ZnAg₂KF₅ [Immm, no. 71] by r²SCAN -> E_hull 51 meV per atom, cohesive energy (E_coh) 3.42 eV/atom, mass density 5.21 g/cm3
CuMgAs [P4/nmm, no. 129], substitutional Li on the Mg site (Li_{Mg}), in the growth that favours it most by r²SCAN with HSE06 band edges (remark: Its formation energy is below zero at every Fermi level, so either the crystal takes up this defect in bulk, or a competing phase that would limit it isn't listed) -> charge-state 0 formation energy (E_F at the VB maximum) -0.23 eV, charge-state -1 formation energy (E_F at the VB maximum) -0.22 eV
Al₃LaBr₁₂ [P3₁21, no. 152] by r²SCAN+rVV10 -> band-gap shift per unit pressure 184 meV/GPa, calculated ∂E_g/∂(ln V) -1.73 eV, calculated volume deformation potential of the minimum direct band gap -1.74 eV, K 9.4 GPa
α-UO₃ [P3̄m1, no. 164] by HSE -> calculated band gap E_g 3.05 eV [experimental value: UO3 (P-3m1): band gap 2.26 eV (film, UV-vis spectroscopy)]
BeCu₂SiSe₄ [I4̄2m, no. 121], self-trapped electron by r²SCAN (remark: no self-trapped carrier was found) -> energy gain upon self-trapping 0.00 eV
brannerite V₂CdO₆ by r²SCAN -> electron effective mass for density of states calculations 6.7 m0, N_c at 300 K 4.4e+20 cm⁻³, gap to the next-higher conduction band 0.11 eV, effective hole mass 1.3 m0, effective hole mass for density of states calculations 2.5 m0, N_V (300 K) 1e+20 cm⁻³
PtSeTe/MoTeSe heterobilayer by r²SCAN+rVV10 -> E_bind 16.1 meV/Å^2, d_int 3.64 angstrom, interface dipole potential step -0.110 eV
SrBaO₂ [R3̄m, no. 166] by r²SCAN -> a-axis lattice thermal conductivity at 300 K (r2SCAN, phonon BTE) 3.94 W/m·K, r2SCAN lattice thermal conductivity κ_L in the b direction at 300 K from the phonon Boltzmann equation 3.94 W/m·K, κ_ph ∥ c (300 K, BTE, r2SCAN) 4.00 W/m·K, r2SCAN BTE mean free path Λ_50 at 50% thermal conductivity accumulation at 300 K 14.0 nm, isotropic average of the lattice thermal conductivity tensor at 300 K without isotopic disorder (phonon Boltzmann equation, r2SCAN meta-GGA) 3.97 W/m·K, τ_4ph⁻¹/τ_tot⁻¹ for heat-carrying modes (r2SCAN-BTE, T = 300 K) 12.1 %
W₃TiSi₂ [Fmm2, no. 42] by r²SCAN -> V/N 14.5 A^3/atom
Zn₃Be₂Se₄Te [R3m, no. 160], -3% biaxial strain in the (11-20) plane by r²SCAN+D4 -> V/N 20.6 A^3/atom
MgYSc2Zn4 [R-3m] by GGA-PBEsol -> calculated band gap E_g 0.00 eV
K₃SiH₇ [C2/m, no. 12] by r²SCAN shifted to the HSE06 gap -> refractive index n (λ → ∞) 1.68, electronic part of the relative permittivity (ε_el) 2.84, 589 nm refractive index 1.72, Δn(λ → ∞) 0.013, birefringence Δn at 589 nm 0.016, Abbe number (ν_d) 24
UGeTe [I4/mmm, no. 139] by HSE -> formation energy per atom -1.00 eV/atom
CoS₂H [P2₁/m, no. 11] by r²SCAN+rVV10 -> E_hull 48 meV per atom, cohesive energy (E_coh) 3.73 eV/atom, mass density 3.58 g/cm3
Cs₄BrCl₃ [Pm3̄m, no. 221] by r²SCAN+rVV10 -> G 6.1 GPa, elastic modulus 16.1 GPa, ν 0.33, mass density 3.46 g/cm3, K 15.4 GPa, elastic anisotropy (universal index) 6.4
TaBa₂TlO₆ [I4/m, no. 87] by r²SCAN -> hole effective mass m_h* in the (001) plane 0.94 m0, hole effective mass along [001] 0.86 m0
MoNpK₂O₆ [I4/mmm, no. 139] by r²SCAN+U -> magnetic moment per atom 0.00 Bohr magnetons per atom
VZnO₃F [P2₁/m, no. 11] by r²SCAN -> second-order elastic constant C11 169 GPa, second-order elastic constant C12 88.0 GPa, second-order elastic constant C13 81.0 GPa, second-order elastic constant C22 256 GPa, second-order elastic constant C23 133 GPa, second-order elastic constant C33 204 GPa
InNbTi [P6₃/mmc, no. 194] by r²SCAN -> formation energy per atom -0.19 eV/atom
2H-GaS by PBEsol, with HSE06's band energies -> percentage of hole resistivity due to acoustic phonon scattering (rounded to the nearest 5%) 10 %, momentum scattering time of holes 19 fs, μ_h along c (tetragonal, trigonal or hexagonal) 140 cm²/Vs, full-matrix-element hole mobility along the axis where it is largest 140 cm²/Vs, p-type Seebeck coefficient magnitude predicted by that model for 10¹⁸ carriers/cm³ 450 uV/K, hole DOS effective mass from the HSE06 band structure 1.14 m0
MnPbZnMgO₆ [R3, no. 146] by r²SCAN -> a-axis lattice constant 5.220 angstrom, c 13.80 angstrom, mass density 6.850 g/cm3, avg. NN distance r_NN 1.958 angstrom
Zr3Ti2S10 [C2/m], sheet, 2 layers by rVV10 -> cleaving energy 0.41 J m-2
TaBi₃O₇ [C222₁, no. 20], electrons by r²SCAN with spin–orbit coupling -> maximum power factor per unit relaxation time (PF/τ) at 300 K 12 ×10¹⁰ W/(m K² s), maximum power factor per unit relaxation time (PF/τ) at 600 K 21 ×10¹⁰ W/(m K² s), maximum power factor per unit relaxation time (PF/τ) at 900 K 24 ×10¹⁰ W/(m K² s)
CsKNaSb [P-3m1], at 300 K by r²SCAN+rVV10 -> median MFP of heat-carrying phonons 15 nm, median heat-carrier speed 1.5 km s⁻¹, median lifetime of heat-carrying phonons 9.2 ps
LuBi2O4Cl [P4/mmm], electrons by r²SCAN with spin–orbit coupling -> maximum power factor per unit relaxation time (PF/τ) at 300 K 2.4 ×10¹⁰ W/(m K² s), maximum power factor per unit relaxation time (PF/τ) at 600 K 6.5 ×10¹⁰ W/(m K² s), maximum power factor per unit relaxation time (PF/τ) at 900 K 11 ×10¹⁰ W/(m K² s)
FeNi₆Sb [Cmmm, no. 65] by r²SCAN -> lowest zone-center optical phonon frequency (negative if imaginary) 109.0 cm^-1
CaTe (100) on top of BaF₂ (111) by r²SCAN+rVV10 -> work of separation per unit area 0.482 J m-2, d_min (film–substrate) 2.16 angstrom, interfacial dipole energy 1.32 eV
Co(VO)₂(PO₄)₂·4H₂O [P1̄, no. 2] by r²SCAN+U -> energy separation to the next valence band of the same spin 0.00 eV
CoNd₂BaS₅ [I4/mcm, no. 140], at 300 K by r²SCAN -> lattice thermal conductivity 1.6 W/m·K, κ_L (isotopically pure) 1.6 W/m·K, lattice thermal conductivity κ_L for 100 nm grains 1.2 W/m·K, thermal diffusivity α (lattice only) 0.93 mm²/s, volumetric heat capacity at constant volume 1.66 MJ/(m³ K), heat-capacity-weighted phonon–phonon linewidth in per cent of frequency 3.1
Sc2Ni [P-62m] by r²SCAN -> average QTAIM charge of Sc 1.31 e, average QTAIM charge of Ni -2.62 e
UBaSi₂O₈ [Cmcm, no. 63], electrons by HSE06 with spin–orbit coupling (remark: The electrons are so heavy that they may hop rather than move in bands, which the calculation assumes) -> Seebeck coefficient S at T = 600 K and doping concentration 1e+18 cm⁻³ -868 uV/K, Seebeck coefficient S at T = 600 K and doping concentration 1e+19 cm⁻³ -670 uV/K, Seebeck coefficient S at T = 600 K and doping concentration 1e+20 cm⁻³ -472 uV/K, Seebeck coefficient S at T = 600 K and doping concentration 1e+21 cm⁻³ -276 uV/K
NiLa₂Sb₂ [P6₃/mmc, no. 194] by r²SCAN+rVV10 -> reflectivity at 450 nm 38 %, reflectivity at 550 nm 39 %, reflectivity at 633 nm 45 %, reflectivity at 650 nm 46 %